When AlIn5P6 in #8 (on the lattice of AlGa5P6) is calculated with AM05, the calculated band gap is 1.31 eV.

We ran r2SCAN, of the electrons alone, at long wavelengths on NaInSe2 in #166 and found that its refractive index is 2.544 and its birefringence is 0.403.

When alpha-Ta (+1.5% biaxial strain in the (001) plane) is calculated with r²SCAN, the volume is 18.3 Å³ per atom. As measured, unstrained Ta (Im-3m) has a volume of 18.01 Å³/atom (diffraction).

When TlCa2LuO5 in Cmc21 is calculated with HSE, the calculated least direct gap is 3.11 eV.

When Rh2FeSi in #139 is calculated with r²SCAN, the calculated band gap is 0.00 eV.

We ran GLLB-SC on antifluorite Na2S and found that its electron effective mass is 0.38 electron masses.

We ran LDA on alpha-SnO in #129 and found that its density of states within about 0.4 eV of the Fermi level is 0.034 states/eV per atom.

When BeZnSeTe in #156 (-1% biaxial strain in the (0001) plane) is calculated with GGA-PBEsol, the strain normal to the (0001) plane is 0.462 %.